DFT results

At the DFT-r2SCAN level, Y6AuZn2 (Immm) shows an energy above the ground-state hull of 69 meV atom⁻¹, an atomisation energy per atom of 3.80 eV atom⁻¹, a total density of states (TDOS) at E_F of 0.86 per eV per atom, a band-structure Sommerfeld coefficient γ_band of 18.27 mJ/(mol K²), a density ρ of 6.04 g cm⁻³ and a formation enthalpy with spin-orbit coupling of -0.359 eV atom⁻¹.
At the PBEsol+DMFT level, VReS3Te (P3m1) shows a Sommerfeld coefficient γ of 12.468 mJ/(mol K²).
At the PBEsol+DMFT level, RuSi (Immm) shows a Sommerfeld coefficient γ of 2.234 mJ/(mol K²).
According to r²SCAN+rVV10, ZnIn2Te2S2 (P1) has a heat capacity at constant volume (50 K) of 67.2 J/(mol K), a heat capacity at constant volume (100 K) of 116.9 J/(mol K), a heat capacity at constant volume (200 K) of 154.0 J/(mol K), a heat capacity at constant volume (298 K) of 164.5 J/(mol K), a heat capacity at constant volume (600 K) of 172.2 J/(mol K) and a heat capacity at constant volume (1000 K) of 173.6 J/(mol K).
At the DFT-r2SCAN level, CaPt2Al2 (P4/nmm) shows an energy above the ground-state hull of 6 meV atom⁻¹, an atomisation energy per atom of 5.23 eV atom⁻¹, a total density of states (TDOS) at E_F of 0.48 per eV per atom, a band-structure Sommerfeld coefficient γ_band of 5.70 mJ/(mol K²), a density ρ of 8.71 g cm⁻³ and a formation enthalpy with spin-orbit coupling of -1.085 eV atom⁻¹.
At the DFT-r2SCAN level, CuInSn (C2/m) shows an energy above the ground-state hull of 87 meV atom⁻¹, an atomisation energy per atom of 3.14 eV atom⁻¹, a total density of states (TDOS) at E_F of 0.37 per eV per atom, a band-structure Sommerfeld coefficient γ_band of 2.64 mJ/(mol K²), a density ρ of 7.78 g cm⁻³ and a formation enthalpy with spin-orbit coupling of 0.048 eV atom⁻¹.
According to DFT-r2SCAN, Sc4CoSb (C2/c) has an energy above the ground-state hull of 54 meV atom⁻¹, an atomisation energy per atom of 4.39 eV atom⁻¹, a total density of states (TDOS) at E_F of 0.52 per eV per atom, a band-structure Sommerfeld coefficient γ_band of 7.32 mJ/(mol K²), a density ρ of 4.58 g cm⁻³ and a formation enthalpy with spin-orbit coupling of -0.497 eV atom⁻¹.
At the DFT-r2SCAN level, L21 Co2NbAl shows an energy above the ground-state hull of 0.0 meV atom⁻¹, an atomisation energy per atom of 5.33 eV atom⁻¹, a total density of states (TDOS) at E_F of 0.20 per eV per atom, a band-structure Sommerfeld coefficient γ_band of 1.92 mJ/(mol K²) and a density ρ of 7.55 g cm⁻³.
According to PBEsol+DMFT, Co3FeSe4S4 (C2/m) has a Sommerfeld coefficient γ of 45.02 mJ/(mol K²).
According to PBEsol+DMFT, NiPd4In (Cmmm) has a Sommerfeld coefficient γ of 29.460 mJ/(mol K²).
At the DFT-r2SCAN level, YScSeS (R3m) shows an energy above the ground-state hull of 56 meV atom⁻¹, an atomisation energy per atom of 5.44 eV atom⁻¹, a total density of states (TDOS) at E_F of 0.14 per eV per atom, a band-structure Sommerfeld coefficient γ_band of 1.32 mJ/(mol K²) and a density ρ of 4.86 g cm⁻³.
According to DFT-r2SCAN, CaAuAs (P6_3/mmc) has an energy above the ground-state hull of 0.0 meV atom⁻¹, an atomisation energy per atom of 3.78 eV atom⁻¹, a total density of states (TDOS) at E_F of 0.03 per eV per atom, a band-structure Sommerfeld coefficient γ_band of 0.21 mJ/(mol K²), a density ρ of 7.72 g cm⁻³ and a formation enthalpy with spin-orbit coupling of -1.001 eV atom⁻¹.
According to r²SCAN+rVV10, In3Bi2 (C2/c) has an energy above the ground-state hull of 69 meV atom⁻¹, an atomisation energy per atom of 2.57 eV atom⁻¹, a total density of states (TDOS) at E_F of 0.38 per eV per atom, a band-structure Sommerfeld coefficient γ_band of 4.45 mJ/(mol K²), a density ρ of 8.26 g cm⁻³ and a formation enthalpy with spin-orbit coupling of 0.039 eV atom⁻¹.
According to DFT-r2SCAN, Tb2Pd2Sn (P4/mbm) (remark: 4f levels left out) has an energy above the ground-state hull of 0.0 meV atom⁻¹, a total density of states (TDOS) at E_F of 0.50 per eV per atom, a band-structure Sommerfeld coefficient γ_band of 5.95 mJ/(mol K²), a density ρ of 9.84 g cm⁻³ and a formation enthalpy with spin-orbit coupling of -0.986 eV atom⁻¹.
According to DFT-r2SCAN, LaAl (Cmcm) has an energy above the ground-state hull of 0.0 meV atom⁻¹, an atomisation energy per atom of 4.23 eV atom⁻¹, a total density of states (TDOS) at E_F of 0.35 per eV per atom, a band-structure Sommerfeld coefficient γ_band of 1.64 mJ/(mol K²) and a density ρ of 5.18 g cm⁻³. As measured, it has a Sommerfeld coefficient of 2 mJ/(mol K²) (from the low-temperature heat capacity, on a single crystal) and a density of 5.145 g/cm³ (X-ray density).
At the DFT-r2SCAN level, Zr6AlC4 (Cmcm) shows an energy above the ground-state hull of 25 meV atom⁻¹, an atomisation energy per atom of 7.06 eV atom⁻¹, a total density of states (TDOS) at E_F of 0.39 per eV per atom, a band-structure Sommerfeld coefficient γ_band of 10.1 mJ/(mol K²) and a density ρ of 6.10 g cm⁻³.
At the PBEsol+DMFT level, TiCoSi (Pnma) (at p = 8 GPa) shows a Sommerfeld coefficient γ of 7.137 mJ/(mol K²).
According to DFT-r2SCAN, Mo2AlC MAX phase has an energy above the ground-state hull of 65 meV atom⁻¹, an atomisation energy per atom of 5.79 eV atom⁻¹, a total density of states (TDOS) at E_F of 0.43 per eV per atom, a band-structure Sommerfeld coefficient γ_band of 4.04 mJ/(mol K²) and a density ρ of 7.26 g cm⁻³.
At the r²SCAN+U level, Co2Pt2O7 (Fd-3m) shows a heat capacity at constant volume (50 K) of 29 J/(mol K), a heat capacity at constant volume (100 K) of 85 J/(mol K), a heat capacity at constant volume (200 K) of 164 J/(mol K), a heat capacity at constant volume (298 K) of 206 J/(mol K), a heat capacity at constant volume (600 K) of 252 J/(mol K) and a heat capacity at constant volume (1000 K) of 266 J/(mol K).
At the PBEsol+DMFT level, VZr2SSe5 (Cm) shows a Sommerfeld coefficient γ of 27.549 mJ/(mol K²).
At the DFT-r2SCAN level, RbNaCu2F6 (P4/mmm) shows an energy above the ground-state hull of 57 meV atom⁻¹, an atomisation energy per atom of 3.78 eV atom⁻¹, a total density of states (TDOS) at E_F of 0.19 per eV per atom, a band-structure Sommerfeld coefficient γ_band of 4.5 mJ/(mol K²) and a density ρ of 4.53 g cm⁻³.
At the r²SCAN+rVV10 level, Rb3Ac2PaS6 (C2/m) shows an energy above the ground-state hull of 48 meV atom⁻¹, an atomisation energy per atom of 4.95 eV atom⁻¹, a total density of states (TDOS) at E_F of 0.55 per eV per atom, a band-structure Sommerfeld coefficient γ_band of 15.4 mJ/(mol K²), a density ρ of 5.09 g cm⁻³ and a formation enthalpy with spin-orbit coupling of -1.992 eV atom⁻¹.
According to r²SCAN+rVV10, C6H4KN3O3S (P2_12_12_1) has a phonon entropy S_ph(50 K) of 29 J/(mol K), a phonon entropy S_ph(100 K) of 81 J/(mol K), a phonon entropy S_ph(200 K) of 171 J/(mol K), a phonon entropy S_ph(298 K) of 245 J/(mol K), a phonon entropy S_ph(600 K) of 430 J/(mol K) and a phonon entropy S_ph(1000 K) of 607 J/(mol K).
At the DFT-r2SCAN level, HfTa2Ru3 (Cmmm) shows an energy above the ground-state hull of 70 meV atom⁻¹, an atomisation energy per atom of 7.36 eV atom⁻¹, a total density of states (TDOS) at E_F of 0.80 per eV per atom, a band-structure Sommerfeld coefficient γ_band of 11.28 mJ/(mol K²), a density ρ of 14.51 g cm⁻³ and a formation enthalpy with spin-orbit coupling of -0.515 eV atom⁻¹.
At the PBEsol+DMFT level, a (10-10) film of Fe2Ge (about 11 Å thick, with Pt for the outermost Fe) shows a Sommerfeld coefficient γ of 66.09 mJ/(mol K²).
At the DFT-r2SCAN level, Zr5C4O (R-3m) shows an energy above the ground-state hull of 49 meV atom⁻¹, an atomisation energy per atom of 7.57 eV atom⁻¹, a total density of states (TDOS) at E_F of 0.30 per eV per atom, a band-structure Sommerfeld coefficient γ_band of 7.1 mJ/(mol K²) and a density ρ of 6.67 g cm⁻³.
At the DFT-r2SCAN level, Ba6In2O (P21/c) shows an energy above the ground-state hull of 25 meV atom⁻¹, an atomisation energy per atom of 3.12 eV atom⁻¹, a total density of states (TDOS) at E_F of 0.79 per eV per atom, a band-structure Sommerfeld coefficient γ_band of 16.74 mJ/(mol K²) and a density ρ of 4.91 g cm⁻³.
According to DFT-r2SCAN, Mn2RuSi (F-43m) has a phonon entropy S_ph(50 K) of 6.8 J/(mol K), a phonon entropy S_ph(100 K) of 28.8 J/(mol K), a phonon entropy S_ph(200 K) of 75.2 J/(mol K), a phonon entropy S_ph(298 K) of 109.6 J/(mol K), a phonon entropy S_ph(600 K) of 175.6 J/(mol K) and a phonon entropy S_ph(1000 K) of 225.6 J/(mol K).
At the PBEsol+DMFT level, SrRhGa (P4/nmm) (ε_biax = -0.75% in the (001) plane) shows a Sommerfeld coefficient γ of 2.106 mJ/(mol K²).
According to DFT-r2SCAN, LaRhGe2Si (I4mm) has an energy above the ground-state hull of 13 meV atom⁻¹, an atomisation energy per atom of 5.17 eV atom⁻¹, a total density of states (TDOS) at E_F of 0.33 per eV per atom, a band-structure Sommerfeld coefficient γ_band of 3.90 mJ/(mol K²) and a density ρ of 7.18 g cm⁻³.
At the DFT-r2SCAN level, Mg2Pt5Ge (Pbam) shows an energy above the ground-state hull of 0.0 meV atom⁻¹, an atomisation energy per atom of 5.20 eV atom⁻¹, a total density of states (TDOS) at E_F of 0.12 per eV per atom, a band-structure Sommerfeld coefficient γ_band of 2.24 mJ/(mol K²), a density ρ of 15.15 g cm⁻³ and a formation enthalpy with spin-orbit coupling of -0.702 eV atom⁻¹.
At the DFT-r2SCAN level, GeVS2 (P6_3/mmc) shows an energy above the ground-state hull of 176 meV atom⁻¹, an atomisation energy per atom of 4.30 eV atom⁻¹, a total density of states (TDOS) at E_F of 0.31 per eV per atom, a band-structure Sommerfeld coefficient γ_band of 2.88 mJ/(mol K²) and a density ρ of 4.45 g cm⁻³.